K2UO4 (α, I4/mmm, Z = 2) was studied experimentally, and its unit cell volume equals 246.7 Å³.
As measured, GeO2 (rutile, P42/mnm, Z = 2) is found to have a unit cell volume of 55.12 Å³.
ZnS (4H, P63mc, Z = 4) was studied experimentally, and its unit cell volume equals 156.1 Å³.
Rb4B9S9 (P-1, Z = 2, diffraction) was studied experimentally, and its unit cell volume equals 973.2 Å³.
As measured, Sr (fcc (A1), Fm-3m, 4 atoms per cell, 293 K) is found to have a unit cell volume of 225.4 Å³.
As measured, BaSrFe4O8 (P-31m, Z = 1, diffraction) is found to have a unit cell volume of 207.6 Å³.
TaC (cubic, Fm-3m, 8 atoms per cell, reaction layer in SiC/Ta/SiC diffusion-bonded joint, X-ray diffraction) was studied experimentally, and its unit cell volume equals 89.25 Å³.
As measured, InAs (cubic, F-43m, 8 atoms per cell) is found to have a unit cell volume of 222.5 Å³.